When La2ZrCo9 [R-3m] is calculated with r2SCAN with spin–orbit coupling, the magnetic anisotropy energy density is 1.41 MJ/m³, the magnetocrystalline anisotropy energy is 0.17 meV per magnetic atom, the magnetic anisotropy field H_K is 4.7 T, the magnetic hardness parameter is 1.77, the theoretical maximum energy product is 113 kJ/m³ and the spin contribution to the magnetization is 0.75 T.

When CoSe (cobalt(II) selenide) [Pmmn] is calculated with r2SCAN with spin–orbit coupling, the magnetic anisotropy energy density is 1.88 MJ/m³ and the magnetocrystalline anisotropy energy is 0.45 meV per magnetic atom.

We ran r2SCAN with spin–orbit coupling on Ta5MnFe4 [P4/mmm] and found that its magnetic anisotropy energy density is 1.51 MJ/m³, its magnetocrystalline anisotropy energy is 0.34 meV per magnetic atom, its magnetic anisotropy field H_K is 12 T, its magnetic hardness parameter is 4.31, its theoretical maximum energy product is 20 kJ/m³ and its spin contribution to the magnetization is 0.32 T.

We ran r2SCAN with spin–orbit coupling on FeCoNiPt [Pmmm] and found that its magnetic anisotropy energy density is 5.44 MJ/m³, its magnetocrystalline anisotropy energy is 0.56 meV per magnetic atom, its magnetic anisotropy field H_K is 9.6 T, its magnetic hardness parameter is 1.83, its theoretical maximum energy product is 404 kJ/m³ and its spin contribution to the magnetization is 1.42 T. In experiments on Fe0.25Co0.25Ni0.25Pt0.25 (alloy, Fm-3m), the saturation moment per atom is 1.456 μB (50 K, isothermal magnetization curve).

We ran r2SCAN with spin–orbit coupling on Rb2MnCl5 [I4mm] and found that its magnetic anisotropy energy density is 0.18 MJ/m³, its magnetocrystalline anisotropy energy is 0.26 meV per magnetic atom and its spin contribution to the magnetization is 0.20 T.

When Co7Ir3 [Amm2] is calculated with r2SCAN with spin–orbit coupling, the magnetic anisotropy energy density is 1.19 MJ/m³, the magnetocrystalline anisotropy energy is 0.13 meV per magnetic atom, the magnetic hardness parameter is 0.84, the theoretical maximum energy product is 423 kJ/m³ and the spin contribution to the magnetization is 1.46 T.

When dittmarite-type NH4MnPO4·H2O is calculated with r2SCAN with spin–orbit coupling, the magnetic anisotropy energy density is 0.027 MJ/m³ and the magnetocrystalline anisotropy energy is 0.021 meV per magnetic atom.

We ran r2SCAN with spin–orbit coupling on La2FeN3 [C2/c] and found that its magnetic anisotropy energy density is 0.27 MJ/m³ and its magnetocrystalline anisotropy energy is 0.15 meV per magnetic atom.